Computed values

We ran hybrid DFT (HSE06) on GaFeCr₂N (space group P4/mmm) (+2.4% biaxial strain parallel to (001)) and found that its max. atomic spin moment m_s is 2.571 μ_B. When NiWO4 (space group P2/c) is calculated with MS0 (remark: not the ground state), the max. atomic spin moment m_s is 1.697 μ_B. In experiments on it, the ordered moment is 2.25 μB (single crystal, for Ni, single-crystal neutron diffraction). When paramontroseite VO2 (space group Pnma) is calculated with HSEsol, the max. atomic spin moment m_s is 0.882 μ_B. We ran PBE+U on Cr₃Ni₂O₈ (space group Cmc2₁) and found that its max. atomic spin moment m_s is 2.250 μ_B. We ran DFT (PBEsol) on a (010)-oriented Zn₆Cu₂Mn surface (space group C2/m) (d_slab = 7.6 Å) (remark: not the ground state) and found that its max. atomic spin moment m_s is 3.581 μ_B. When CdMnSe₂ (space group P3̄m1) (superlattice, 1/1 stacking) is calculated with DFT (r2SCAN), the max. atomic spin moment m_s is 4.342 μ_B. We ran TASK on CaFeOSe (space group P21) and found that its max. atomic spin moment m_s is 3.532 μ_B. When CaFeOSe (Cmc21) is measured, the ordered moment is 3.52 μB (for Fe, 5 K, powder neutron diffraction). When Bi substituting for Te (next to 2 V and 1 Zr) in a sheet of ZrV2Te6 (1 in 18) is calculated with HISS, the max. atomic spin moment m_s is 2.160 μ_B. We ran DFT (PBEsol) on HgFeO (space group C2/m) (AFM stacking of FM (010) layers) and found that its max. atomic spin moment m_s is 2.662 μ_B. We ran HISS on Ag₃FeF₇ (space group Cm) and found that its max. atomic spin moment m_s is 4.299 μ_B. We ran LMBJ on LiMgFeO3 (space group Imm2) (+1.5% uniaxial strain along [001], other dimensions held) and found that its max. atomic spin moment m_s is 4.090 μ_B. We ran hybrid DFT (HSE06) on PtFeBa₂N (space group P4/mmm) (at 4 GPa) (remark: doubtful: differences from other cells or methods may come from unequal k-meshes, smearings or other settings) and found that its max. atomic spin moment m_s is 2.629 μ_B. We ran hybrid DFT (HSE06) on Pt4CoCu3O8 (space group R-3m) and found that its max. atomic spin moment m_s is 0.482 μ_B. We ran hybrid DFT (HSE06) on PtCrMo₂N (space group P4/mmm) (remark: doubtful) and found that its max. atomic spin moment m_s is 2.947 μ_B. We ran DFT (PBEsol) on erbium oxide fluoride (ErOF) (space group R3̄m) and found that its max. atomic spin moment m_s is 2.868 μ_B. When MnTa2O6 (space group C2/m) (on the lattice of MnV2O6) is calculated with TASK, the max. atomic spin moment m_s is 4.507 μ_B. We ran HISS on ZrV2S4Se2 (space group P-3m1) (-0.75% biaxial strain in the (0001) plane) and found that its max. atomic spin moment m_s is 1.746 μ_B. We ran rev-vdW-DF2 on Ta2WVS8 (space group P3m1) and found that its max. atomic spin moment m_s is 0.802 μ_B. When Mg₂CuSrF₈ (space group Cmmm) is calculated with hybrid DFT (HSE06), the max. atomic spin moment m_s is 0.849 μ_B. We ran DFT (r2SCAN) on HfVS₄ (space group I4̄) (AFM stacking of FM (001) layers) and found that its max. atomic spin moment m_s is 0.963 μ_B. When LiCrO2 (space group P2/c) is calculated with hybrid DFT (HSE06), the max. atomic spin moment m_s is 2.543 μ_B. When LiCrO2 (R-3m) is measured, the ordered moment is 2.68 μB (for Cr, neutron diffraction). We ran PBEsol+SOC on dysprosium orthoaluminate perovskite and found that its max. atomic spin moment m_s is 4.752 μ_B and its maximum on-site orbital magnetic moment (absolute value) is 2.367 μ_B. In the lab, it shows an ordered moment of 9.2 μB (orthorhombic perovskite, for Dy).